| compound | space group | experimental value | method | remark | result |
|---|---|---|---|---|---|
| Ti2CO | I4_1/amd, #141 | - | DFT (r2SCAN) | - | reflectance (450 nm) 28 %; reflectance (550 nm) 48 %; reflectance (633 nm) 62 %; reflectance (650 nm) 63 % |
| CoNi4Cu | P4/mmm, #123 | - | DFT (r2SCAN) | - | nearest neighbours (Ni–Ni) 2.45 Å; nearest neighbours (Co–Co) 2.46 Å; nearest neighbours (Cu–Cu) 2.46 Å |
| Cu5ScS4 | Immm, #71 | - | DFT (r2SCAN) | has imaginary modes | most imaginary phonon frequency -113 cm-1; highest phonon frequency 337 cm-1 |
| NaTlThCl6 | P-31c, #163 | - | r2SCAN+rVV10 | - | nearest neighbours (Th–Cl) 2.69 Å; nearest neighbours (Na–Cl) 2.78 Å; nearest neighbours (Tl–Cl) 3.16 Å |
| C11b Cr2Al | - | - | HISS | - | lowest optical phonon at the zone centre (negative if imaginary) 282.8 cm⁻¹ |
| Sr2CdAs2 | Cmc2_1, #36 | a = 4.446, b = 16.904, c = 7.588 Å (single crystal, single-crystal X-ray diffraction, on the paper's own axes) | hybrid DFT (HSE06) | - | lattice constant a 4.463 Å; lattice constant b 16.95 Å; lattice constant c 7.685 Å; density 4.998 g/cm³; mean distance to the nearest neighbour 2.884 Å; shortest distance between two atoms 2.699 Å |
| AgSbO2 | Pma2, #28 | - | MACE-MPA-0+D3(BJ) (machine-learned potential) | - | volume 15.5 Å³/atom |
| ScInTe2 | R-3m, #166 | - | DFT (r2SCAN) | - | elastic constant C13 21.23 GPa; elastic constant C33 55.31 GPa; elastic constant C44 28.78 GPa; Poisson's ratio (Hill average) 0.227; longitudinal speed of sound in a polycrystal 3.402 km/s; transverse speed of sound in a polycrystal 2.022 km/s |